Simulation summary

We ran r2SCAN+rVV10 on amorphous Si75B25 oxynitride with 47% N (remark: a learned potential made the glass) and found that its phonon contribution to the entropy at 300 K is 1.36 k_B per atom and its E_ZPE is 115 meV per atom. When tetragonal RuAl14 (P4_2/mnm, no. 136) is calculated with r2SCAN, the energy above the ground-state hull is 100 meV per atom, the E_coh is 3.83 eV/atom, the density of states at the Fermi level is 0.40 per eV per atom, the unrenormalized Sommerfeld coefficient γ0 is 14.2 mJ/(mol K²) and the ρ is 3.37 g/cc. When tetragonal Ni2PtCu5 (I4/mmm, no. 139) is calculated with r2SCAN, the energy above the ground-state hull is 56 meV per atom, the E_coh is 4.33 eV/atom, the density of states at the Fermi level is 0.50 per eV per atom, the unrenormalized Sommerfeld coefficient γ0 is 9.44 mJ/(mol K²), the ρ is 11.17 g/cc and the E_form (SOC) is -0.023 eV/atom. We ran r2SCAN on Ti2Nb3Mo4 (P-3m1) and found that its energy above the ground-state hull is 22 meV per atom, its E_coh is 5.78 eV/atom, its density of states at the Fermi level is 1.05 per eV per atom, its unrenormalized Sommerfeld coefficient γ0 is 22.23 mJ/(mol K²) and its ρ is 8.51 g/cc. We ran r2SCAN on orthorhombic YPd2Cu2Ag (Imm2, no. 44) and found that its energy above the ground-state hull is 0.0 meV per atom, its E_coh is 4.32 eV/atom, its density of states at the Fermi level is 0.26 per eV per atom, its unrenormalized Sommerfeld coefficient γ0 is 3.66 mJ/(mol K²) and its ρ is 9.19 g/cc. When SnBr2 (P63/m) is calculated with r2SCAN+rVV10, the heat capacity at constant volume (50 K) is 45.3 J/(mol K), the heat capacity at constant volume (100 K) is 64.5 J/(mol K), the heat capacity at constant volume (200 K) is 72.0 J/(mol K), the heat capacity at constant volume (298 K) is 73.5 J/(mol K), the heat capacity at constant volume (600 K) is 74.4 J/(mol K) and the heat capacity at constant volume (1000 K) is 74.7 J/(mol K). Experimentally, SnBr2 (Pnma) has a heat capacity of 79 J/(mol K) (298.15 K). We ran PBEsol+DMFT on tetragonal ZrMoSi (I4/mmm, no. 139) and found that its Sommerfeld coefficient γ is 3.789 mJ/(mol K²). When tetragonal Y2PtCu4Ga3 (P-4m2, no. 115) is calculated with r2SCAN, the energy above the ground-state hull is 111 meV per atom, the E_coh is 4.30 eV/atom, the density of states at the Fermi level is 0.50 per eV per atom, the unrenormalized Sommerfeld coefficient γ0 is 11.7 mJ/(mol K²), the ρ is 8.25 g/cc and the E_form (SOC) is -0.495 eV/atom. When orthorhombic YNiZn4 (Pmma, no. 51) is calculated with r2SCAN, the energy above the ground-state hull is 47 meV per atom, the E_coh is 2.78 eV/atom, the density of states at the Fermi level is 0.46 per eV per atom, the unrenormalized Sommerfeld coefficient γ0 is 6.54 mJ/(mol K²) and the ρ is 7.00 g/cc. When orthorhombic Ta2VSn (Ama2, no. 40) is calculated with r2SCAN, the energy above the ground-state hull is 47 meV per atom, the E_coh is 6.03 eV/atom, the density of states at the Fermi level is 0.93 per eV per atom, the unrenormalized Sommerfeld coefficient γ0 is 8.80 mJ/(mol K²), the ρ is 12.54 g/cc and the E_form (SOC) is -0.076 eV/atom. When TlSe-type TlInSe2 is calculated with r2SCAN+rVV10, the phonon contribution to the entropy (T = 50 K) is 47.2 J/(mol K), the phonon contribution to the entropy (T = 100 K) is 94.4 J/(mol K), the phonon contribution to the entropy (T = 200 K) is 155.6 J/(mol K), the phonon contribution to the entropy (T = 298 K) is 193.6 J/(mol K), the phonon contribution to the entropy (T = 600 K) is 262.4 J/(mol K) and the phonon contribution to the entropy (T = 1000 K) is 313.2 J/(mol K). When beta-WP2 is calculated with r2SCAN, the energy above the ground-state hull is 15 meV per atom, the E_coh is 5.32 eV/atom, the density of states at the Fermi level is 0.18 per eV per atom, the unrenormalized Sommerfeld coefficient γ0 is 1.23 mJ/(mol K²), the ρ is 9.20 g/cc and the E_form (SOC) is -0.382 eV/atom. Experiment gives it a Sommerfeld coefficient of 1.5 mJ/(mol K²) (at low temperatures, by heat capacity, on single crystals) and a density of 9.17 g/cm³ (MoP2 type). When amorphous Hf69Ta31 oxide is calculated with r2SCAN+rVV10 (remark: a learned potential made the glass), the phonon contribution to the entropy at 300 K is 2.42 k_B per atom and the E_ZPE is 69.4 meV per atom. When hexagonal SrPd3In2 (P6_3/mmc, no. 194) is calculated with r2SCAN, the energy above the ground-state hull is 64 meV per atom, the E_coh is 3.80 eV/atom, the density of states at the Fermi level is 0.43 per eV per atom, the unrenormalized Sommerfeld coefficient γ0 is 6.12 mJ/(mol K²) and the ρ is 8.31 g/cc. When orthorhombic Y4InTe2 (Cmcm, no. 63) is calculated with r2SCAN+rVV10, the energy above the ground-state hull is 109 meV per atom, the E_coh is 4.60 eV/atom, the density of states at the Fermi level is 0.61 per eV per atom, the unrenormalized Sommerfeld coefficient γ0 is 10.08 mJ/(mol K²), the ρ is 5.67 g/cc and the E_form (SOC) is -1.019 eV/atom. We ran PBEsol+DMFT on Co2NiPd (Pmm2) and found that its Sommerfeld coefficient γ is 101.72 mJ/(mol K²). When TaNbB2 (Amm2) is calculated with r2SCAN, the energy above the ground-state hull is 0.0 meV per atom, the E_coh is 7.56 eV/atom, the density of states at the Fermi level is 0.22 per eV per atom, the unrenormalized Sommerfeld coefficient γ0 is 2.08 mJ/(mol K²), the ρ is 10.84 g/cc and the E_form (SOC) is -0.871 eV/atom. We ran r2SCAN+U on 6H-BaCrO3 (P63/mmc) and found that its energy above the ground-state hull is 65 meV per atom, its density of states at the Fermi level is 0.20 per eV per atom, its unrenormalized Sommerfeld coefficient γ0 is 2.30 mJ/(mol K²) and its ρ is 6.27 g/cc. When triclinic AlTiBO5 (P-1, no. 2) is calculated with r2SCAN+U, harmonic, at constant volume, the CV at 298 K (harmonic, r²SCAN+U) is 123.2 J/(mol K). When trigonal Sc3TiC2S2 (P3m1, no. 156) is calculated with r2SCAN, the energy above the ground-state hull is 98 meV per atom, the E_coh is 6.22 eV/atom, the density of states at the Fermi level is 0.31 per eV per atom, the unrenormalized Sommerfeld coefficient γ0 is 5.76 mJ/(mol K²) and the ρ is 3.87 g/cc. We ran PBEsol+DMFT on a tetragonal Hf5MnSb2(101) slab (I4/mcm, no. 140) (d_slab = 4.9 Å) and found that its Sommerfeld coefficient γ is 14.896 mJ/(mol K²). When rhombohedral Sc4Pt2Al (R-3m, no. 166) is calculated with r2SCAN, the energy above the ground-state hull is 63 meV per atom, the E_coh is 5.38 eV/atom, the density of states at the Fermi level is 0.65 per eV per atom, the unrenormalized Sommerfeld coefficient γ0 is 10.71 mJ/(mol K²), the ρ is 7.13 g/cc and the E_form (SOC) is -0.943 eV/atom. When tetragonal Co4Pt5Ni (P4/mmm, no. 123) is calculated with PBEsol+DMFT, the Sommerfeld coefficient γ is 195.3 mJ/(mol K²). We ran r2SCAN on low-temperature argyrodite Li6PS5I and found that its heat capacity at constant volume (50 K) is 65 J/(mol K), its heat capacity at constant volume (100 K) is 142 J/(mol K), its heat capacity at constant volume (200 K) is 235 J/(mol K), its heat capacity at constant volume (298 K) is 276 J/(mol K), its heat capacity at constant volume (600 K) is 311 J/(mol K) and its heat capacity at constant volume (1000 K) is 320 J/(mol K). We ran r2SCAN on orthorhombic Tb3Ir2Ge3 (Cmcm, no. 63) (remark: 4f levels left out) and found that its energy above the ground-state hull is 3 meV per atom, its density of states at the Fermi level is 0.39 per eV per atom, its unrenormalized Sommerfeld coefficient γ0 is 7.44 mJ/(mol K²), its ρ is 11.09 g/cc and its E_form (SOC) is -1.024 eV/atom. We ran r2SCAN+rVV10 on amorphous Ge–Sb–S (32 at.% Ge, 33 at.% Sb and 35 at.% S) (remark: a learned potential made the glass) and found that its phonon contribution to the entropy at 300 K is 4.51 k_B per atom and its E_ZPE is 30.8 meV per atom. When A15 V3As is calculated with PBEsol+DMFT, the Sommerfeld coefficient γ is 5.276 mJ/(mol K²). We ran PBEsol+DMFT on tetragonal V6IrCo (I4/mmm, no. 139) and found that its Sommerfeld coefficient γ is 31.344 mJ/(mol K²). We ran r2SCAN on orthorhombic TaCoB (Pmmn, no. 59) and found that its energy above the ground-state hull is 9 meV per atom, its E_coh is 6.90 eV/atom, its density of states at the Fermi level is 0.28 per eV per atom, its unrenormalized Sommerfeld coefficient γ0 is 2.01 mJ/(mol K²), its ρ is 12.8 g/cc and its E_form (SOC) is -0.606 eV/atom. We ran r2SCAN on hexagonal Sc4GaC2S (P-6m2, no. 187) and found that its energy above the ground-state hull is 52 meV per atom, its E_coh is 5.71 eV/atom, its density of states at the Fermi level is 0.33 per eV per atom, its unrenormalized Sommerfeld coefficient γ0 is 6.24 mJ/(mol K²) and its ρ is 3.86 g/cc. We ran PBEsol+DMFT on orthorhombic Sr2IrNi2 (Immm, no. 71) and found that its Sommerfeld coefficient γ is 14.055 mJ/(mol K²). When orthorhombic BaSrGaAl (Amm2, no. 38) is calculated with r2SCAN, the energy above the ground-state hull is 59 meV per atom, the E_coh is 2.90 eV/atom, the density of states at the Fermi level is 0.98 per eV per atom, the unrenormalized Sommerfeld coefficient γ0 is 9.24 mJ/(mol K²) and the ρ is 3.82 g/cc.